First-principles data

ZnMn3F8 (zinc manganese fluoride) in C222; r2SCAN+U; Weiss temperature -18 K; vs observed: Mn0.75Zn0.25F2 (alloy, rutile, P42/mnm): Curie-Weiss temperature -76.5 K (Curie-Weiss fit 76-295 K, magnetic susceptibility)
CsCl (110) (Pm-3m) grown on BaZnO2 (10-10) (P3_121), lattice match 4; r2SCAN+rVV10; work of interfacial separation 0.694 J m⁻²; closest atomic contact across the interface 2.48 angstrom; interfacial dipole energy -0.390 eV
Dy2TeSe2 in Immm; HSE06; calculated density 6.32 g cm⁻³; formation energy with respect to competing phases 10 meV atom⁻¹
Ta-W-Mo compound Ta2W4Mo in R-3m; PBEsol; volume 16.1 Å³ per atom
Y4Si2O7S3 in I4_1/amd, Cr_Y defect, at (x, y, z) = (0.17, 0.42, 0.88), Wyckoff 16g; r2SCAN with HSE06 band edges; spectral width of the emission at T = 300 K (h⁺ capture, initial q = -1) 0.56 eV
SrGeN in P4/nmm; r2SCAN; ρλ product along the least favorable axis 104 ×10⁻¹⁶ Ω m²
chalcopyrite CuAlS2 in I-42d; r2SCAN (remark: without LO-TO splitting); top zone-centre optical mode 442 cm⁻¹; vs observed: highest zone-centre phonon 446 cm⁻¹ (single crystal, 300 K, Raman scattering)
CaBiTi(PO4)3 in R3c; r2SCAN; hole effective mass in the ab plane 1.7 m₀; mh* along c 2.6 m₀
RbK2MoO4 in Fmm2; r2SCAN+U shifted to the HSE06 gap; theoretical optical absorption onset relative to Eg 0.57 eV; direct-transition absorption onset at α = 10 × 10⁴ cm⁻¹ 5.18 eV; linear absorption coefficient (direct transitions, 589 nm) 0.00 per μm; limiting efficiency of a 0.5-micrometre-thick solar cell based on the direct absorption spectrum 10.6 %
GdThB8 (gadolinium thorium boride) in Cmmm; r2SCAN; theoretical Eg (with SOC) 0.00 eV
GaAlN2 in I-42d, (102) surface, ending in GaAlN2 over GaAlN2, from the bulk band edges; HSE06; surface ionization potential 6.73 eV
ordered In1.5Al0.5NAs in Cm, (010) surface, 7.3 Å thick; r2SCAN+rVV10 (remark: doubtful: it includes the strain energy of another functional's geometry); E_surf 0.55 J m⁻²
Pt-Au-Al compound PtAuAl4 in P4/mmm; r2SCAN; vF,rms 1.09 ×10⁶ m/s; logarithmic moment ωln of the Eliashberg function 18 meV; Allen–Dynes root-mean-square phonon frequency ω2 26 meV; λ⟨ω²⟩ 260 meV²; phonon energy ħω where cumulative λ(ω) reaches λ/2 27 meV; phonon cutoff energy 44 meV
W-Mo compound W4Mo5 in I4/mmm, (100) surface, terminated by 3 Mo over W2Mo; r2SCAN; work function φ 3.79 eV
La2Pt6BSb in Cm; r2SCAN; average net Bader charge per La atom 1.75 e; average net Bader charge per Pt atom -0.74 e; average net Bader charge per B atom 0.32 e; average net Bader charge per Sb atom 0.61 e
Fd-3m YPt2(110) on P-3m1 Mg3Nb6O11(11-20); r2SCAN+rVV10 (remark: this method failed a lab check: work of separation); work of interfacial separation 2.77 J m⁻²
Na2Pb2OsO6 (sodium lead osmium oxide) in C2/m; HSE06; theoretical Eg (one spin channel) 1.57 eV
CeAsO3 in P2_1/c; r2SCAN+U; E_f -2.73 eV per atom
YCu2GaSi (yttrium copper gallium silicide) in I4mm; r2SCAN; bulk modulus B0 114 GPa
ordered MgSe0.25Te0.75 in I-42m; evGW@r2SCAN; theoretical Eg 4.02 eV
Ag5SbS4 in Immm; r2SCAN + SOC; VB spin splitting 0.00 meV; valence-band spin-splitting strength αv 0.00 eV Å; CB spin splitting 0.00 meV; spin-splitting parameter α of the conduction band 0.00 eV Å
Hf5P6 in C2/m; r2SCAN; average volume of hafnium atoms by Bader partitioning 13.0 Å3; average volume of phosphorus atoms by Bader partitioning 24.4 Å3
U3Hf5C8 (uranium hafnium carbide) in C2/m; r2SCAN (remark: the magnetic order is undecided); highest magnetic moment on any atom 0.84 μB; volume magnetization μ0M 0.00 T; modulus of the electron spin polarization P(EF) 0.00 %; energy change from FM to the most stable non-FM ordering -16 meV per magnetic atom
Cr-Co-Rh compound Cr6CoRh in P-4m2, 2/2 superlattice; MACE-MPA-0 (machine-learned potential); bulk modulus B0 162 GPa